DFT results

Ta2Nb3 (space group I4/mmm) / r2SCAN meta-GGA / share of sunlight that a flat surface absorbs 31 % / plasmonic quality −ε1/ε2 at 633 nm 0.21 / reflectance at 633 nm 50 % / share of daylight that a film 10 nm thick passes 29 %
Zr2Ni (space group I4/mcm) / r2SCAN meta-GGA / resistivity times mean free path, ρλ (along c) 17.57 10⁻¹⁶ Ω m²
Sr2PdAg3 (space group Cm) / phonons alone in PBEsol, at 300 K / mean free path of electrons at 300 K 16.8 nm
Hf2CSn MAX phase / PET-OMat-S (machine-learned potential) / formation energy -0.81 eV/atom
OsAsTe (space group P21/c) / r2SCAN meta-GGA / density 10.82 g/cm³ / energy above competing phases -60 meV/atom / cohesive energy 4.69 eV/atom [observed: density 10.99 g/cm³ (arsenopyrite type, 298 K, X-ray density)]
Zn4S3O (space group P-43m) / DFT (PBEsol) / bulk modulus 90 GPa
ZnZrSb2O8 (space group P2) / r2SCAN meta-GGA / magnetic moment 0.00 μB/atom
VSiO3 (space group R-3) / r2SCAN meta-GGA / density 4.66 g/cm³ / cohesive energy 6.21 eV/atom
CuBr (space group Fm-3m) / r2SCAN meta-GGA / formation energy -0.18 eV/atom [observed: CuBr (F-43m): formation enthalpy -0.5405 eV/atom (298 K)]
Rb2ThF6 (space group P-62m) / DFT (PBE) / density 5.26 g/cm³ / energy above competing phases -64 meV/atom / cohesive energy 5.22 eV/atom
marcasite-type RuAs2 (space group Pnnm), +2% biaxial strain in the (001) plane, other dimensions held / PBE0@PBE (remark: doubtful: the k-points may have missed a band edge, or a crossing of bands) / computed band gap 1.67 eV [observed: unstrained RuAs2 (Pnnm): band gap 0.69 eV (powder, temperature-dependent resistivity)]
spinel ZnGa2O4 (space group Fd-3m) / HSE06@PBE / computed smallest direct gap 4.450 eV